Simulation summary

Compound; Space group; Case; experimental value; Theory; Remark; Result
CuGaSe2(110) covered by AlAs(110); -; -; -; r2SCAN+rVV10; -; "work of separation 1.52 J/m²; shortest distance across 2.34 Å; interface dipole -0.05 eV"
TcCl4; Pbca; -; -; r2SCAN+rVV10; -; bulk modulus 16 GPa
IrYO5; C2/c; (110) surface, top layer O, then O and O and, on the other side, top layer O, then O and Y; -; r²SCAN; -; "mean surface energy 0.97 J/m²; mean tensile surface stress averaged over directions 0.1 N/m"
Pt3Ge; P6_3/mmc; -; -; r²SCAN; -; density of states within about 0.2 eV of the Fermi level 0.608 states/eV per atom
Cr3Si; Pm-3n; -; shear modulus = 137 GPa, Young's modulus = 342 GPa (single crystal, Voigt-Reuss mean of ultrasonic elastic constants), Poisson's ratio = 0.286; HSE06; -; "isotropic shear modulus 71.2 GPa; isotropic Young's modulus 171 GPa; isotropic Poisson's ratio 0.205"
Zn3PdSr; Cmcm; -; -; r²SCAN; -; "mean Bader charge (Sr) 1.40 e; mean Bader charge (Pd) -1.02 e; mean Bader charge (Zn) -0.13 e"
ErTbK2Se4; P2/m; -; -; HSE06; 4f levels left out; theoretical band gap 2.70 eV
GaMg2AgS4; I-42m; -; -; r²SCAN; -; "field gradient Vzz (Ag) 4.81 ×10²¹ V/m²; field gradient's asymmetry (Ag) 0.00; field gradient Vzz (Mg) 0.29 ×10²¹ V/m²; field gradient's asymmetry (Mg) 0.00; quadrupole coupling size (Mg) 1.38 MHz; highest NQR line (Mg) 0.415 MHz"